Calculated properties

| Crystal | Symmetry | Theory | Shear modulus of a randomly oriented polycrystal [GPa] | Effective isotropic Young modulus Y [GPa] | Isotropic transverse contraction ratio | C11 [GPa] | C12 [GPa] | C13 [GPa] | experimental value |
|---|---|---|---|---|---|---|---|---|---|
| cubic RbBH4 | F-43m | AM05 | 7.05 | 17.4 | 0.238 | 24.9 | 4.2 | 4.2 | - |
| Tb3Fe5O12 | Ia-3d | r2SCAN+rVV10 | 76.7 | 200 | 0.307 | 279 | 120 | 120 | - |
| γ'-MoC | P63/mmc | r2SCANh | 146 | 387 | 0.323 | 574 | 168 | 320 | MoC (hexagonal): Poisson's ratio 0.204 |
| LiH | Fm-3m | PBE | 42.6 | 91.9 | 0.0776 | 82.9 | 12.9 | 12.9 | shear modulus 35.9 GPa (polycrystal, 298 K, 6Li isotope, ultrasound), Young's modulus 79.3 GPa (polycrystal, 298 K, 7Li isotope, Voigt average of single-crystal constants, ultrasound), Poisson's ratio 0.08 (polycrystal, 298 K, 7Li isotope, ultrasound), C11 66.33 GPa (single crystal, 298 K, natural Li isotopes, adiabatic), C12 14.85 GPa (single crystal, 298 K, natural Li isotopes, adiabatic) |
| orthorhombic GdAlO3 | - | r2SCANh | 126 | 315 | 0.247 | 311 | 126 | 124 | shear modulus 120 GPa (perovskite, isotropic aggregate value) |
| D03 Fe3Ga | - | MS2 | 91.7 | 232 | 0.264 | 225 | 133 | 133 | - |
| LiYF4 | I41/a | HSE06+D3 | 35.5 | 94.2 | 0.326 | 132 | 59.3 | 66.4 | shear modulus 32 GPa, Young's modulus 75 GPa, Poisson's ratio 0.33 (tetragonal), C11 121 GPa (tetragonal, single crystal, 298 K), C12 60.9 GPa (single crystal), C13 52.6 GPa (ultrasonic) |
| alpha-BeH2 | Ibam | B3LYP | 22.7 | 50.4 | 0.110 | 37.5 | -1.3 | 1.1 | - |
| NaCl-type SrSe | - | rVV10 | 28.1 | 69.4 | 0.234 | 101 | 14.7 | 14.7 | - |
| Zr2InC MAX phase | - | HSE06+D3 | 103 | 250 | 0.209 | 298 | 71.9 | 70.4 | - |
| bertrandite (Be4Si2O7(OH)2) | - | HSE06 | 78.8 | 177 | 0.124 | 239 | 14.3 | 27.5 | - |
| CeSn3 | Pm-3m | revPBE | 30.3 | 76.8 | 0.267 | 82.3 | 41.4 | 41.4 | Young's modulus 69 GPa (nanoindentation), C11 81 GPa |
| skutterudite CeFe4P12 | - | optB88-vdW | 130 | 304 | 0.168 | 339 | 59.4 | 59.4 | - |
| LaNiO2 | P4/mmm | HSEsol | 78.2 | 203 | 0.301 | 354 | 149 | 68.0 | - |
| skutterudite PrRu4P12 | - | SCAN | 113 | 280 | 0.238 | 324 | 105 | 105 | - |
| triclinic CuWO4 | - | MS2 | 53.9 | 139 | 0.286 | 180 | 106 | 102 | - |